Task: estimate the DFT (r2SCAN) result for Cd2SeTe [P-4m2].
Answer: transverse speed of sound in a polycrystal 1.610 km/s and elastic Debye temperature 169.9 K

Q: What does r2SCAN+rVV10 give for PbAu2Cl8 [I422]?
A: The mean Bader basin volume (Pb) is 23.1 Å³, the mean Bader basin volume (Au) is 19.8 Å³ and the mean Bader basin volume (Cl) is 27.5 Å³.

Task: estimate the DFT (r2SCAN) result for a PtSn/Al2O3 stack (remark: a learned potential made the glass).
Answer: work function of the parted electrode 4.37 eV and unrelaxed work of separation 0.505 J/m²

Q: What does DFT (r2SCAN) give for PuNiIr [Imma]?
A: The field gradient Vzz (Ni) is -2.40 ×10²¹ V/m², the field gradient's asymmetry (Ni) is 0.78, the quadrupole coupling size (Ni) is 9.39 MHz and the highest NQR line (Ni) is 5.15 MHz.

Q: What does r2SCAN+rVV10 give for Bi2Te3 [R3m]?
A: The bulk over shear modulus is 1.83, the longitudinal sound speed is 2.57 km/s, the transverse sound speed is 1.44 km/s, the mean sound speed is 1.61 km/s, the Debye temperature is 146 K and the minimum lattice thermal conductivity is 0.28 W/(m K).
As measured, Bi2Te3 (R-3m) has a longitudinal speed of sound of 2600 m/s (bulk reference value), a transverse speed of sound of 1.55 km/s (polycrystal, 300 K, resonant ultrasound), a mean speed of sound of 1.75 km/s (powder, 20 K, Debye average from the Debye level in nuclear inelastic scattering) and a Debye temperature of 155 K (calorimetric, low-temperature limit).

Task: estimate the DFT (r2SCAN) result for SnNbSe2 [P63/mmc].
Answer: absorption of a small sphere in water (400 to 700 nm) 15 μm²/μm³ and absorption of a small sphere in water (700 to 1350 nm) 6.8 μm²/μm³

Task: estimate the perturbation theory (r2SCAN) result for MgP2 [I4122].
Answer: electronic permittivity, as AMSET was given it 7.7

Task: estimate the r2SCAN+U result for Ba2LuCrO6 [Fm-3m].
Answer: other spins edge below the valence band top 0.39 eV and other spins edge above the conduction band bottom 1.00 eV

Task: estimate the rVV10 result for CrSi2 [P4/mmm] (remark: not the ground state).
Answer: bulk modulus 138 GPa
As measured, CrSi2 (P6222) has a bulk modulus of 172 GPa (single crystal).

Q: What does r2SCAN+rVV10 give for Sc5Sb4Te [Immm]?
A: The elastic constant (C11) is 127 GPa, the elastic constant (C12) is 23.7 GPa, the elastic constant (C13) is 64.7 GPa, the elastic constant (C22) is 172 GPa, the elastic constant (C23) is 23.7 GPa and the elastic constant (C33) is 126 GPa.

Task: estimate the r2SCAN+rVV10 result for a film of rhombohedral CdCN2 (01-12) on rhombohedral Sb2Te3 (0001).
Answer: work of separation 0.41 J/m², shortest distance across 3.08 Å and interface dipole 0.36 eV

Task: estimate the r2SCAN+rVV10 result for C12H12AgN5O5S [P-1].
Answer: nearest neighbours (O–H) 0.96 Å, nearest neighbours (C–H) 1.08 Å, nearest neighbours (O–N) 1.24 Å, nearest neighbours (C–N) 1.31 Å, nearest neighbours (C–S) 1.72 Å and nearest neighbours (Ag–N) 2.23 Å